Simulation summary

We ran MS2 on SnGe6C in P3m1, trigonal (uniaxial ε_[0001] = +3%, ε⊥ = 0) and found that its density of states within about 0.2 eV of the Fermi level is 0.053 states/eV per atom. We ran HSE06@PBE on Ca2ZnN2 in I4/mmm, tetragonal ((001) plane strained biaxially by +1.6%, remaining dimensions unchanged) and found that its calculated smallest direct gap is 2.035 eV. Experimentally, unstrained Ca2ZnN2 (crystalline Ca2ZnN2, I4/mmm) has a smallest direct gap of 1.9 eV (powder). We ran r2SCAN+rVV10 on tetragonal bismuth oxychloride in P4/nmm, tetragonal and found that its formation energy is -1.50 eV/atom. As measured, it has a formation enthalpy of -366.9 kJ/mol (tetragonal, 298 K). We ran r2SCAN meta-GGA on Li2Al2SiS6 in Fdd2, orthorhombic and found that its volume is 21.3 Å³/atom. When HfZrC2 in P4/mmm, tetragonal is calculated with revPBE, the density of states within about 0.2 eV of the Fermi level is 0.139 states/eV per atom. We ran r2SCANh on Mg4TeSe3 in P63mc, hexagonal and found that its formation energy is -1.40 eV/atom. We ran r2SCAN meta-GGA on L12 LaPb3 in Pm-3m (+2% biaxial strain in the (001) plane, other dimensions held) and found that its density of states within about 0.2 eV of the Fermi level is 0.653 states/eV per atom, its energy relative to the unstrained cell is 7.844 meV/atom and its mean in-plane stress, positive in tension is 1.979 GPa. When H3AsO4 in P21, monoclinic is calculated with r2SCAN meta-GGA, the formation energy is -1.08 eV/atom. As measured, H3AsO4 (phase not stated) has a formation enthalpy of -906.3 kJ/mol (298 K). When thallium pyrovanadate in R-3m, rhombohedral is calculated with r2SCAN+rVV10, averaged at 300 K, the mean hole mass is 0.57 mₑ. We ran DD-r2SCANH with spin-orbit coupling on sodium tetrafluorobromate in I4/mcm, tetragonal and found that its excess of the least direct gap over the band gap by DD-r2SCANH is 0.00 eV. We ran r2SCAN meta-GGA on AlB2-type magnesium diboride (+1.6% uniaxial strain parallel to [0001]) and found that its phonon-limited resistivity at 300 K is 7.1 μΩ cm. In the lab, unstrained MgB2 (P6/mmm) shows a resistivity of 9.6 μΩ cm (polycrystal, 300 K). We ran HSE06 hybrid DFT on TlLuSCl2 in Pnma, orthorhombic and found that its calculated least direct gap is 3.94 eV.